Computed values

Calculations on triclinic Cs2Cu3CoF10 (space group P-1, No. 2) with HSE06 yield a calculated least direct gap of 4.30 eV.

Calculations on orthorhombic ordered KI0.25Br0.5Cl0.25 (space group Imma, No. 74) with HSE06 yield a calculated least direct gap of 5.19 eV, a calculated band gap with spin-orbit coupling of 4.96 eV and a calculated least direct gap with spin-orbit coupling of 4.96 eV.

Calculations on NaNbO3 (space group R3c) with HSE06 yield a calculated least direct gap of 4.30 eV. Experiment gives NaNbO3 (Pbcm) a smallest direct gap of 4.45 eV (295 K, spectroscopic ellipsometry).

With r2SCAN, we obtain for trigonal Y2Mg4C3Se (space group P-3m1, No. 164) a calculated least direct gap of 0.46 eV.

Calculations on trigonal NaAgMnBr6 (space group P312, No. 149) with HSE06 yield a calculated least direct gap of 0.73 eV.

Calculations on CuMgP2O7 (space group P21/c) with HSE06 yield a calculated least direct gap of 4.32 eV.

Calculations on monoclinic Ba2InUS6 (space group P21/c, No. 14) with HSE06 yield a calculated least direct gap of 2.31 eV.

Calculations on triclinic MgMnSiO5 (space group P-1, No. 2) with r2SCAN+U yield a calculated least direct gap of 2.08 eV.